At the HSE06+D3 level, Heusler SnCuRh2 [Fm-3m, No. 225] shows a ΔEf of -0.62 eV atom⁻¹.
According to PBEsol, Ga3InAs2Sb2 [Pmm2, No. 25] has a ΔEf of -0.16 eV atom⁻¹.
At the r2SCAN+rVV10 level, C10H18P2Pb [C2/c, No. 15] shows a ΔEf of -0.06 eV atom⁻¹.
According to SevenNet-0+D3(BJ) (machine-learned potential), LuSeCl [F-43m, No. 216] has a ΔEf of -2.00 eV atom⁻¹.
According to HSE06, B2 PdCu [Pm-3m] (remark: doubtful: it includes the strain energy of another functional's geometry) has a ΔEf of -0.21 eV atom⁻¹. In the lab, it shows a formation enthalpy of -25.3 kJ/mol.
According to RPA@r2SCAN, Rh3V2 [I4/mmm, No. 139] has a ΔEf of -0.33 eV atom⁻¹.
According to r2SCAN, Co2Hf2NbN5 [P2/m] has a ΔEf of -1.08 eV atom⁻¹.
At the r2SCAN level, Cu5Pd4Sb [P-1, No. 2] shows a ΔEf of -0.17 eV atom⁻¹.